In experiments on C21H12OS2 (P2/c), a = 16.974, b = 6.496, c = 7.115 Å (single crystal, 293 K, single-crystal X-ray diffraction, on the paper's own axes).
Task: estimate the r²SCAN+D3(BJ) result for C21H12OS2 [P2/c] (remark: doubtful: two programs disagree under rVV10).
Answer: lattice parameter c 6.888 angstrom

Task: estimate the DFT-PBEsol result for Au1 Ba2 Cu1 O4 [P4/mmm] (-3% (100) biaxial strain).
Answer: lattice parameter c 8.851 angstrom, calculated density 7.852 g/cm^3, mean NN distance 2.106 angstrom, distance from copper to the closest atom in its first coordination shell 1.843 angstrom, d_max from Cu to its first coordination shell 1.942 angstrom and relative change in the (100) interplanar spacing 2.193 %

As measured, unstrained Ge2As2Te5 (trigonal, P-3m1) has a = 4.084, c = 17.01 Å and a density of 6.3 g/cm³ (X-ray density).
Task: estimate the r²SCAN+rVV10 result for Ge2As2Te5 [P-3m1] (-2.4% biaxial strain in the (10-10) plane).
Answer: lattice parameter c 16.45 angstrom, calculated density 6.496 g/cm^3, mean NN distance 2.859 angstrom, distance from germanium to the closest atom in its first coordination shell 2.898 angstrom, d_max from Ge to its first coordination shell 2.944 angstrom and relative change in the (10-10) interplanar spacing 1.407 %